DFT-HSE06 predicts that TaMoSi2C4 in P3m1 has a calculated band gap of 0.00 eV.
DFT-HSE06 gives ThH2I2 in R-3m a calculated band gap of 3.03 eV.
In experiments on unstrained TeO2 (P41212), the band gap is 3.58 eV (powder, 295 K, diffuse reflectance). HSE06+D3 gives tellurium dioxide (TeO2) in C2/c, #15 (+1.5% shear, axes [100] and [010]) a calculated band gap of 3.84 eV.
r²SCAN+rVV10 gives K2GaSb2 in Pnma, #62 a calculated band gap of 1.24 eV.
DFT-HSE06 predicts that Ba7Ru4O15Cl2 in R-3m, #166 has a calculated band gap of 0.41 eV.
DFT-HSE06 predicts that ordered Mg0.4Hg0.2Zn0.4Se in I-4m2, #119 has a calculated band gap of 1.92 eV.
DFT-HSE06 predicts that Ta3WS6 in R3, #146 ([11-20] axis strained uniaxially by +1.6%) has a calculated band gap of 0.00 eV.
DFT-HSE06 gives AuTaTe5 in Cmcm a calculated band gap of 0.00 eV.
When BaZrO3 (Pm-3m) is measured, the band gap is 5.0 eV (perovskite, powder, optical spectroscopy). DFT-PBE predicts that cubic BZO in Pm-3m, #221 has a calculated band gap of 3.18 eV.
DFT-HSE06 predicts that Au3InSb2 in I4/mmm, #139 (+1.8% shear, axes [100] and [001]) has a calculated band gap of 0.00 eV.
DFT-r2SCAN gives Sc4NiAu3 in P4/mmm, #123 a calculated band gap of 0.00 eV.
HSE06+D3 gives TlAl7P8S32 in P-4 a calculated band gap of 2.91 eV.